| Crystal | Space group | Method | Remark | Average linear thermal expansion coefficient at 300 K [ppm/°C] | Heat-capacity-weighted average of the mode Grüneisen parameters at 300 K | Heat capacity at constant pressure (300 K) [J/(mol K)] | Entropy at 298.15 K [J/(mol K)] | measured |
|---|---|---|---|---|---|---|---|---|
| galena (PbS) | - | DFT-PBEsol | - | 20.61 | 2.351 | 50.46 | 89.94 | linear thermal expansion coefficient = 20 10⁻⁶/K (298 K), Grüneisen parameter = 1.94 (galena), heat capacity = 47.8 J/(mol K) (NaCl type, 300 K), standard entropy = 91.2 J/(mol K) (298.15 K, evaluated compilation) |
| fluorite-type CoSi2 | Fm-3m | DFT-r2SCAN | - | 7.823 | 1.673 | 64.23 | 59.43 | linear thermal expansion coefficient = 10.04 10⁻⁶/K, heat capacity = 15.62 cal/(mol K) (293 K), standard entropy = 15.3 cal/(mol K) (CaF2 type, 298 K) |
| cubic Rb$_4$HCl$_3$ | Pm$\bar{3}$m | PET-OMAD-S (machine-learned potential) | - | 38.72 | 1.548 | 199.76 | 361.92 | - |
| monoclinic copper scandium aluminum oxide (Cu$_3$ScAl$_2$O$_6$) | C2/m | DFT-r2SCAN | - | 5.075 | 0.901 | 220.3 | 217.0 | - |
| zinc-blende ZnO | - | PET-OMAD-S (machine-learned potential) | - | 3.554 | 0.537 | 40.44 | 45.60 | ZnO (P63mc): Grüneisen parameter = 0.66 (298 K); ZnO (hexagonal, P63mc): linear thermal expansion coefficient = 6.77 10⁻⁶/K (298 to 1273 K), heat capacity = 40.2 J/(mol K) (single crystal); ZnO (zincite, P63mc): standard entropy = 43.64 J/(mol K) (298 K) |
| wolframite-type ScNbO4 | P2/c | DFT-r2SCAN | - | 3.914 | 0.784 | 112.32 | 101.34 | - |
| Sn3C5 | P-43m | DFT-r2SCAN | - | 5.602 | 1.248 | 141.84 | 136.48 | - |
| orthorhombic Ru$_2$CuAg intermetallic | Pmmm | DFT-PBEsol | - | 10.46 | 2.176 | 100.24 | 139.80 | - |
| anatase TiO$_2$ | - | PET-OMAD-S (machine-learned potential) | - | 6.037 | 1.190 | 56.61 | 52.35 | linear thermal expansion coefficient = 10.2 10⁻⁶/K (anatase, polycrystal), heat capacity = 55.27 J/(mol K) (anatase, 298.15 K), standard entropy = 49.9 J/(mol K) (anatase, 298.15 K); TiO2 (rutile, P42/mnm): Grüneisen parameter = 1.721 (298 K, thermal, from Hill average bulk modulus, ultrasonic pulse) |
| lonsdaleite (C) | P63/mmc | DFT-PBEsol | - | 0.980 | 0.709 | 6.367 | 2.409 | C (diamond, Fd-3m): linear thermal expansion coefficient = 1 10⁻⁶/K (300 K, type IIa), Grüneisen parameter = 1.1 (298 K, from expansion); C (graphite, P63/mmc): standard entropy = 5.74 J/(mol K) (298 K); C (phase not stated): heat capacity = 8.3 J/(mol K) (298 K) |
| Co4SnSi7 | P-43m | DFT-PBEsol | - | 9.107 | 1.798 | 266.9 | 275.8 | - |
| Sr2GaNbO6 | I4/m | DFT-PBEsol | doubtful: the cell is unstable against strain in DFT | 9.993 | 1.867 | 204.9 | 221.6 | - |
| rock-salt BaO | - | DFT (LDA) | - | 12.48 | 1.691 | 47.70 | 70.60 | linear thermal expansion coefficient = 12.8 10⁻⁶/K (NaCl type, mean coefficient on heating, labelled alpha-1000), Grüneisen parameter = 1.56, heat capacity = 47.3 J/(mol K) (298.15 K), standard entropy = 70.2 J/(mol K) (298 K) |
| B2 CsI | - | DFT-r2SCAN | - | 48.33 | 2.115 | 54.20 | 123.50 | linear thermal expansion coefficient = 50 10⁻⁶/K (298 to 323 K), Grüneisen parameter = 2 (CsCl structure, 298 K, thermal expansion data), heat capacity = 51.55 J/(mol K) (298 K), standard entropy = 30 cal/(mol K) (CsCl type, 298 K) |
| Nb2TiMo | F-43m | DFT-r2SCAN | - | 8.004 | 1.774 | 100.00 | 140.20 | - |
| tetragonal Ag$_2$AlBSe$_4$ | I$\bar{4}$ | DFT-PBEsol | - | 5.883 | 0.729 | 179.44 | 279.28 | - |